Calculated properties

crystal & space group & system & experimental value & functional & atomic volume [A^3/atom] \\
\hline
tetragonal copper zinc tin sulphide (Cu$_{2}$ZnSnS$_{4}$) & I-4 & -3% uniaxial strain along [001] & unstrained Cu2ZnSnS4 (I-4): volume 20.02 Å³/atom (293 K, diffraction) & PBEsol+D3(BJ) & 18.8 \\
hexagonal AlZrHf & P6$_{3}$/mmc & - & - & DFT (LDA) & 19.1 \\
L12 Rh$_{3}$Zr & - & - & volume 15.14 Å³/atom (diffraction) & AM05 & 14.8 \\
tetragonal InZn$_{2}$Sc & P4/mmm & - & - & DFT-PBEsol & 17.8 \\
antifluorite rubidium(I) oxide & Fm-3m & at 1.5 GPa & Rb2O (Fm-3m) at ambient pressure: volume 25.52 Å³/atom (diffraction) & MACE-MPA-0 (machine-learned potential) & 25.3 \\
tetragonal Co$_{2}$YP$_{2}$ & I4/mmm & - & - & DFT-r2SCAN & 13.7 \\
trigonal Al$_{3}$PtNi$_{2}$ & P3m1 & - & - & AM05 & 13.3 \\
rhombohedral SnRh$_{2}$Ba & R-3m & +1.5% uniaxial strain along [0001] & - & HSE12s & 24.5 \\
tetragonal CdPd$_{5}$ & P4/mmm & - & - & DFT-HSE06 & 15.7 \\
monoclinic Al$_{4}$SrS$_{7}$ & C2/c & - & - & DFT-HSE06 & 24.4 \\
tetragonal MnPtNi$_{2}$ & P4/mmm & - & - & MACE-MPA-0 (machine-learned potential) & 12.9 \\
monoclinic AlAg$_{11}$Ca & C2/m & - & - & DFT-r2SCAN & 18.7 \\
orthorhombic AuAgPd & Cmmm & - & - & DFT-r2SCAN & 16.5 \\
CaYMg & P4/nmm & - & - & DFT-r2SCAN & 32.7 \\
monoclinic SnZnY$_{2}$O$_{6}$ & C2/m & - & - & PET-OMat-S (machine-learned potential) & 12.9 \\
orthorhombic ZrHf$_{2}$Sc$_{9}$ & Immm & - & - & SevenNet-0 (machine-learned potential) & 23.7 \\
monoclinic V$_{7}$P$_{4}$ & C2/m & - & - & DFT-r2SCAN & 12.6 \\
calcite-type ScBO3 & R-3c & - & volume 9.93 Å³/atom (diffraction) & DFT-r2SCAN & 10.0 \\
LaPt2Zn & R-3m & - & - & DFT-r2SCAN & 20.7 \\
cubic AlCoNbLi & P-43m & - & - & DFT-r2SCAN & 13.4 \\
orthorhombic VTi$_{3}$C$_{3}$ & Cmcm & - & - & DFT-r2SCAN & 11.1 \\
triclinic C$_{20}$H$_{20}$F$_{6}$PS$_{12}$ & P1 & - & - & r2SCAN+rVV10 & 11.9 \\
tetragonal NiCo$_{2}$Fe & I-4m2 & - & - & DFT (LDA) & 10.2 \\
monoclinic CeRb$_{3}$Sb$_{2}$Te$_{6}$ & C2/m & - & - & r2SCAN+rVV10 & 37.9 \\
hexagonal ZnCdSSe & P6$_{3}$mc & -1% biaxial strain in the (10-10) plane & - & DFT-r2SCAN & 23.8 \\
trigonal YCaNaCl$_{6}$ & P-31c & - & - & r2SCAN+rVV10 & 27.1 \\
tetragonal Zn$_{2}$PtPd$_{3}$ & P4/mmm & - & - & PET-OMat-S (machine-learned potential) & 14.7 \\
Tb₃CuSiSe₇ & P6₃ & - & - & DFT-r2SCAN & 23.2 \\
Pb3ZnTe4 & R-3m & - & - & GFN1-xTB (tight binding) & 28.7 \\
trigonal W$_{2}$NiCoP$_{4}$ & P-3m1 & - & - & rMS-RPBEl & 13.2 \\
K₄ZnP₂ & R-3m & - & volume 34.53 Å³/atom (diffraction) & DFT-r2SCAN & 34.1 \\
Sc5AsTe5 & C2/m & - & - & r2SCAN+rVV10 & 26.1 \\